{"formula": "karrooite (MgTi2O5)", "case": "Si substitutional on O (next to 2 Mg and 2 Ti), 1 out of 30", "xc": "optB88-vdW", "computed largest spacing between adjacent energy levels near the Fermi level [eV]": 1.934, "computed HOMO-LUMO energy gap ΔEHL [eV]": 0.332, "experiment": "undoped MgTi2O5 (Cmcm): band gap 3.6 eV (298 K)"}
{"formula": "Mg3Pb3P2TeO14", "sg": "P321", "case": "Sb substitutional on P, 1 out of 4", "xc": "DFT-r2SCAN", "computed largest spacing between adjacent energy levels near the Fermi level [eV]": 3.377, "computed HOMO-LUMO energy gap ΔEHL [eV]": 3.377, "experiment": "undoped Mg3Pb3P2TeO14 (trigonal, P321): band gap 4.96 eV"}
{"formula": "CsAg3Br6", "sg": "P1", "xc": "r2SCAN0", "computed largest spacing between adjacent energy levels near the Fermi level [eV]": 2.919}
{"formula": "KFeSe2", "sg": "C2/c", "case": "Mn substitutional on Fe, 1 out of 8", "xc": "DFT-HSE06", "computed largest spacing between adjacent energy levels near the Fermi level [eV]": 1.193, "computed HOMO-LUMO energy gap ΔEHL [eV]": 0.566, "net μ_spin per cell [μB]": 1, "highest spin moment of any atom [μB]": 3.847}
{"formula": "Cd3SeTe2", "sg": "P-4m2", "xc": "DFT-HSE06", "computed largest spacing between adjacent energy levels near the Fermi level [eV]": 1.343, "computed HOMO-LUMO energy gap ΔEHL [eV]": 1.343}
{"formula": "antifluorite Na2Se", "xc": "PBEsol+SOC", "computed largest spacing between adjacent energy levels near the Fermi level [eV]": 1.889, "computed HOMO-LUMO energy gap ΔEHL [eV]": 1.889}
{"formula": "CsTlTe", "sg": "P3m1", "case": "Zn substitutional on Tl, 1 out of 9", "xc": "DFT-r2SCAN", "computed largest spacing between adjacent energy levels near the Fermi level [eV]": 1.393, "computed HOMO-LUMO energy gap ΔEHL [eV]": 0.000}
{"formula": "Y2CoS2Te2O14", "sg": "P-1", "xc": "DFT-HSE06", "computed largest spacing between adjacent energy levels near the Fermi level [eV]": 4.694, "computed HOMO-LUMO energy gap ΔEHL [eV]": 4.694, "highest spin moment of any atom [μB]": 2.695}
{"formula": "Ba5Au2O8", "sg": "I4/mmm", "xc": "DFT-r2SCAN", "computed largest spacing between adjacent energy levels near the Fermi level [eV]": 1.631, "computed HOMO-LUMO energy gap ΔEHL [eV]": 1.631}
{"formula": "chalcopyrite AgAlSe2", "case": "Cd substitutional on Al, 1 out of 10", "xc": "DFT-HSE06", "computed largest spacing between adjacent energy levels near the Fermi level [eV]": 2.079, "computed HOMO-LUMO energy gap ΔEHL [eV]": 0.000, "experiment": "undoped AgAlSe2 (I-42d): band gap 2.55 eV"}
{"formula": "ordered In0.75Al0.25As0.5Sb0.5", "sg": "Pmm2", "xc": "DFT-r2SCAN", "computed largest spacing between adjacent energy levels near the Fermi level [eV]": 0.260, "computed HOMO-LUMO energy gap ΔEHL [eV]": 0.260}